First-principles data

Within r2SCAN+rVV10 with HSE06 band edges, RhSi(110) [P213]/ZnF2(110) [P42/mnm], lattice match 2 (remark: this method failed a lab check: a barrier's change between two metals on one substrate) is found to have an E_c − E_F at the interface of 1.51 eV and an E_F − E_v at the interface of 4.64 eV.

FrYMnSe3 (francium yttrium manganese selenide) (Cmcm) was studied in r2SCAN+rVV10, where its EFG V_zz (Fr) equals 15.5 ×10²¹ V/m², its η of the EFG at Fr equals 0.33, its EFG V_zz (Y) equals 3.19 ×10²¹ V/m², its η of the EFG at Y equals 0.44, its EFG V_zz (Mn) equals -3.36 ×10²¹ V/m² and its η of the EFG at Mn equals 0.25.

CaB2H8 (Ccce) was studied in r²SCAN, where its theoretical density equals 1.29 g/cm^3, its formation energy ΔE_cp relative to the most competing phases equals 289 meV atom⁻¹ and its E_coh equals 3.12 eV/atom. Measurements on CaB2H8 (phase not stated) find a density of 1.069 g/cm³.

Within PBEsol, SrCaO2 (P4/mmm) (on the lattice of CaCdO2) is found to have a computed bandgap of 2.85 eV.

BaLaGaO4 (barium lanthanum gallium oxide) (P212121) was studied in r²SCAN, where its modulus of hydrostatic compression equals 106 GPa.

Within r2SCAN+D4, GaAl3Sb3As (Pmm2) (remark: doubtful) is found to have a one-third of the trace of the high-frequency dielectric tensor of 10.91 and a mean long-wavelength refractive index of 3.304.

Within r2SCAN+rVV10, the (110) surface of Cs2PdTl2 (I4/mmm) (remark: perhaps lowered by a distortion) is found to have an E_surf of 0.29 J m⁻².

Sc2TiNi4Ge4 (Immm) was studied in r²SCAN, where its free-carrier plasma frequency equals 2.70 eV, its root-mean-square Fermi velocity equals 2.62 ×10⁵ m/s, its resistivity–mean free path product (ρλ) equals 19.8 ×10⁻¹⁶ Ω m², its minimum unscreened plasma frequency equals 2.34 eV, its maximum plasma energy ħω_p equals 3.16 eV and its best-axis ρλ equals 16.3 ×10⁻¹⁶ Ω m².

LiZrRuAs (F-43m) was studied in PBEsol, where its elastic stiffness coefficient c44 equals 87.46 GPa, its Poisson's ratio from the Hill-averaged bulk and shear moduli equals 0.317, its longitudinal wave velocity of the polycrystalline aggregate equals 5.585 km s⁻¹, its isotropic aggregate V_S equals 2.893 km s⁻¹ and its elastic Debye temperature θ_D equals 394.1 K.

Within r2SCAN+DMFT at 600 K, SrRhO3 (Pnma) (double counting: following, bands: r2scan, kelvin: 600) is found to have a relative DMFT spectral weight of the magnetic ions at the poorer gap edge (taken as 0 for no gap or a gap set by a wide band) of 0.00 %.

Within HSE06, intrinsic part, bands filled at 300 K, the Th-Pd compound ThPd (Pnma) is found to have a spin-Hall conductivity (SHC) at the HSE06 level of 499 ħ/e S/cm and a HSE06 intrinsic SHC for a spin current polarized along its flow direction of 413 ħ/e S/cm.

The (01-18) surface of eta-Hf3N2 (R-3m) was studied in r²SCAN, where its E_surf equals 2.22 J m⁻².

Within r2SCAN+U, Mn2TiO6 (manganese titanium oxide) (P-31m) (temperature: 300 K) is found to have a κ_lat of 16 W/(m K), a k_L (no isotope scattering) of 16 W/(m K), a κ_lat (grain size 100 nm) of 10 W/(m K), a phonon thermal diffusivity of 5.1 mm²/s, a heat capacity at constant volume (C_v) of 3.09 MJ/(m³ K) and a heat-capacity-weighted phonon–phonon linewidth in per cent of frequency of 1.2.

RhPdAuSn (Pmmm) was studied in HSE06, where its computed bandgap equals 0.00 eV.

Within PET-OMAD-S (machine-learned potential), MgZnRh2N2 (P4/mmm) is found to have a V/N of 11.7 Å³/atom.

the Ba-Au-Ga-Sn compound Ba2Au3Ga4Sn (P-4m2) was studied in r²SCAN, where its free-carrier plasma frequency equals 4.22 eV, its root-mean-square Fermi velocity equals 5.93 ×10⁵ m/s, its resistivity–mean free path product (ρλ) equals 17.1 ×10⁻¹⁶ Ω m², its minimum unscreened plasma frequency equals 2.82 eV, its maximum plasma energy ħω_p equals 4.77 eV and its best-axis ρλ equals 13.6 ×10⁻¹⁶ Ω m².

Ag2CuP4O12 (C2/c) was studied in r2SCAN+U, where its number of 4d electrons per silver atom in filled states equals 9.9, its Ag 4d-band center vs. VBM (occupied states) equals -1.14 eV, its number of 3d electrons per copper atom in filled states equals 9.1, its Cu 3d-band center vs. VBM (occupied states) equals -4.22 eV, its number of 3p electrons per phosphorus atom in filled states equals 1.0 and its P 3p-band center vs. VBM (occupied states) equals -6.91 eV.

C8H8N2O4S2 (P21/c) was studied in r2SCAN+rVV10, where its Bader volume averaged over C sites equals 7.2 Å³, its Bader volume averaged over H sites equals 5.9 Å³, its Bader volume averaged over O sites equals 16.0 Å³, its Bader volume averaged over N sites equals 10.6 Å³ and its Bader volume averaged over S sites equals 31.1 Å³.

Within r²SCAN, LaGaGe2 (lanthanum gallium germanide) (P4/mmm) is found to have a lanthanum 5d density of states at the Fermi energy per eV per lanthanum atom of 0.28, a lanthanum 4f density of states at the Fermi energy per eV per lanthanum atom of 0.13, a gallium 4s density of states at the Fermi energy per eV per gallium atom of 0.098, a gallium 4p density of states at the Fermi energy per eV per gallium atom of 0.19, a germanium 4s density of states at the Fermi energy per eV per germanium atom of 0.033 and a germanium 4p density of states at the Fermi energy per eV per germanium atom of 0.37.

Within r²SCAN, the Sc-Ni-Zn compound ScNiZn2 (Cmcm) is found to have a Fermi-level density of states of 0.53 per eV per atom.

an InAlAs (In fraction 0.4375)/In0.3125Al0.5625Ga0.125As heterostructure on InP(001) was studied in HSE06+SOC, where its conduction band step from In0.4375Al0.5625As to In0.3125Al0.5625Ga0.125As equals 0.00775 eV, its valence band step from In0.3125Al0.5625Ga0.125As to In0.4375Al0.5625As equals -0.0590 eV, its computed bandgap of In0.4375Al0.5625As equals 1.53 eV and its computed bandgap of In0.3125Al0.5625Ga0.125As equals 1.48 eV.

the Y-Pt-Ga compound Y2PtGa10 (I4/mmm) was studied in r²SCAN, where its optical absorption per unit volume of a small spherical particle in water between 400 and 700 nm equals 10 μm²/μm³ and its optical absorption per unit volume of a small spherical particle in water between 700 and 1350 nm equals 3.6 μm²/μm³.

Ba3Mn2MoO9 (barium manganese molybdenum oxide) (P-3m1) was studied in r2SCAN+U, where its enthalpy of formation equals -2.61 eV/atom.

Within a hybrid's calculation of manganese's light (HSE06 ΔSCF on r2SCAN+U's structure, scaled to measurement), Ba2SrWO6 (barium strontium tungsten oxide) (R-3) is found to have an emission energy E_em of Mn²⁺ of 2.065 eV.

Sr2Nb2O7 (strontium pyroniobate) (Cmcm) was studied in HSE06, where its ε_inf equals 4.20, its n equals 2.05, its optical anisotropy Δn equals 0.098, its reflectivity below the band gap equals 0.118 and its optical polarizability equals 19.0 Å³ per formula unit. When Sr2Nb2O7 (Cmc21) is measured, the refractive index is 2.06 (at 589 nm, least principal value).

HgZn3Se4 (Pmn21) was studied in r2SCAN+rVV10, where its V/N equals 23.9 Å³/atom.

Sr3BiRhO6 (strontium bismuth rhodium oxide) (R-3c) was studied in HSE06, where its ε_inf equals 4.80, its n equals 2.19, its optical anisotropy Δn equals 0.367, its reflectivity below the band gap equals 0.139 and its optical polarizability equals 21.5 Å³ per formula unit.

Within DD-RSH-CAM, the point defect V_O in titanium dioxide-B (Wyckoff site 4i, x = 0.13, y = 0, z = 0.5) (remark: further charges may be stable) is found to have a (2+/+) double donor level above the valence band of 4.26 eV and a (2+/+) double donor level below the conduction band of 1.21 eV.

Within r2SCAN+rVV10, C5H3ClN2O2 (P21/c) is found to have a number of 2p electrons per carbon atom in filled states of 2.6, a C 2p-band center vs. VBM (occupied states) of -4.59 eV, a number of 1s electrons per hydrogen atom in filled states of 0.7, a H 1s-band center vs. VBM (occupied states) of -5.18 eV, a number of 2p electrons per oxygen atom in filled states of 4.3 and an O 2p-band center vs. VBM (occupied states) of -3.16 eV.

Within r²SCAN, the Rh-Pt compound RhPt2 (Cmcm) is found to have an absorptive part of the interband relative permittivity at 0.5 eV of 128, an absorptive part of the interband relative permittivity at 0.75 eV of 85, an absorptive part of the interband relative permittivity at 1 eV of 59, an absorptive part of the interband relative permittivity at 1.25 eV of 46, an absorptive part of the interband relative permittivity at 1.5 eV of 37 and an absorptive part of the interband relative permittivity at 2 eV of 26.

Within r²SCAN, the Np-Rh-In compound Np2Rh2In (P4/mbm) is found to have an EFG V_zz (Rh) of 8.80 ×10²¹ V/m², a η of the EFG at Rh of 0.81, an EFG V_zz (In) of 10.9 ×10²¹ V/m², a η of the EFG at In of 0.00, an absolute value of eQV_zz/h at the indium nucleus of 203 MHz and a frequency of the uppermost In NQR line of 33.9 MHz.

RbBrF2 (P63/mmc) was studied in r²SCAN, where its CBM effective mass equals 1.20 m_0.